DD-r2SCANH with spin-orbit coupling run on CaIn3P3 (P3m1, #156) finished: computed VBM–CBM gap = 1.41 eV
HSE06@PBE run on Sr2ZnN2 (I4/mmm, #139) finished: computed VBM–CBM gap = 1.76 eV
r2SCAN+rVV10 run on AgAu4I5 (P-421m) finished: computed VBM–CBM gap = 1.55 eV
PBEsol run on zinc-blende GaSb (F-43m), at 0.5 GPa (remark: doubtful: the gap is so narrow that the bands may be crossed or inverted) finished: computed VBM–CBM gap = 0.10 eV [observed: GaSb (zinc blende, F-43m) at ambient pressure: band gap = 0.81 eV (0 K, temperature-dependent photoluminescence)]
HSE06 run on ScGaN2 (P3m1, #156), ε_biax = +3% in the (0001) plane, all other strains zero finished: computed VBM–CBM gap = 2.89 eV
HSEsol run on LiMg2GaS4 (I-4) finished: computed VBM–CBM gap = 4.09 eV
GW (G0W0@PBE) run on rock-salt strontium sulfide, uniaxial strain ∥ [111]: +3.6% finished: computed VBM–CBM gap = 3.85 eV [observed: unstrained SrS (Fm-3m): band gap = 4.1 eV]
PBEsol+U run on beta-BaCu2S2 finished: computed VBM–CBM gap = 0.72 eV [observed: BaCu2S2 (α, Pnma): band gap = 2.3 eV]
PBEsol run on LaAgNb4O12 (P2, #3) finished: computed VBM–CBM gap = 1.67 eV
r²SCAN run on AlN (Fm-3m) finished: computed VBM–CBM gap = 5.52 eV [observed: AlN (adamantine, P63mc): band gap = 6.2 eV (300 K)]
LAK run on MoTeSe (R3m, #160) finished: computed VBM–CBM gap = 0.74 eV
PBEsol run on zinc-blende ZnS (F-43m, #216), biaxially strained by +0.8% in the (001) plane finished: computed VBM–CBM gap = 2.03 eV [observed: unstrained ZnS (β, zincblende, F-43m): band gap = 3.84 eV]
PBEsol run on LaPdSb (P63mc, #186) finished: computed VBM–CBM gap = 0.00 eV
GW (G0W0@PBE) run on GaAl2N3 (P-3m1, #164) finished: computed VBM–CBM gap = 4.28 eV [observed: GaAl2N3 (alloy, P63mc): band gap = 4.87 eV (film, optical transmittance and reflectance)]
MS2 run on Na4H3I (Pm-3m) finished: computed VBM–CBM gap = 3.43 eV
r²SCAN run on Ca2Mg3Hg3Sb (P63/mcm, #193) finished: computed VBM–CBM gap = 0.00 eV
r2SCAN+rVV10 run on Re3O5Cl8 (C2) finished: computed VBM–CBM gap = 0.00 eV
PBEsol run on (11-20)-oriented CuPt-ordered InAlP2 surface (R3m, #160), film 4.0 angstroms in thickness finished: computed VBM–CBM gap = 2.02 eV [observed: Al0.5In0.5P (alloy, F-43m): smallest direct gap = 2.61 eV (film, 6e+17 carriers per cm³, p-type cladding layer in laser structure, photoreflectance)]
r2SCAN+rVV10 run on MoHg2P2S2 (P3m1, #156) finished: computed VBM–CBM gap = 0.32 eV
HSE06@PBE run on CaCN2 (R-3m), at 2 GPa finished: computed VBM–CBM gap = 4.93 eV
PBE+D3 run on 1T-tin disulfide, biaxially strained by +2% in the (0001) plane finished: computed VBM–CBM gap = 0.82 eV [observed: unstrained SnS2 (2H, P-3m1): band gap = 2.2 eV (indirect)]
WC run on WMo (Cmmm, #65) finished: computed VBM–CBM gap = 0.00 eV
r2SCAN+rVV10 run on Ca5Se4I2 (R3m, #160) finished: computed VBM–CBM gap = 2.62 eV
r2SCAN+D3(BJ) run on MgZn2O3 (I-4m2, #119) finished: computed VBM–CBM gap = 1.95 eV [observed: MgZn2O3 (alloy, P63mc): band gap = 3.99 eV (film, optical transmission)]
DD-RSH-CAM with spin-orbit coupling run on Ba2BiScO6 (Fm-3m, #225) finished: computed VBM–CBM gap = 4.65 eV
PBE run on Au2PdIn (P3m1) finished: computed VBM–CBM gap = 0.00 eV
HSE06 run on ThSiN (R-3m, #166) finished: computed VBM–CBM gap = 0.20 eV
HSE06 run on AlBNAs (R3m, #160), uniaxial strain ∥ [0001]: -1% finished: computed VBM–CBM gap = 1.06 eV
HSE06@PBE run on BAlP2 (P-4m2, #115) finished: computed VBM–CBM gap = 1.36 eV
r²SCAN run on MgTiNb2S6 (R-3, #148) finished: computed VBM–CBM gap = 0.00 eV
PBEsol run on NiAgCu2 (P4/mmm, #123) finished: computed VBM–CBM gap = 0.00 eV
HSE06 run on RuP2 (ruthenium diphosphide) (Pnnm, #58), lattice fixed to that of RuAs2 finished: computed VBM–CBM gap = 1.12 eV [observed: unstrained RuP2 (Pnnm): optical gap = 0.8 eV (single crystal, 298 K, contains 0.85 wt% Sn from flux, optical absorption edge)]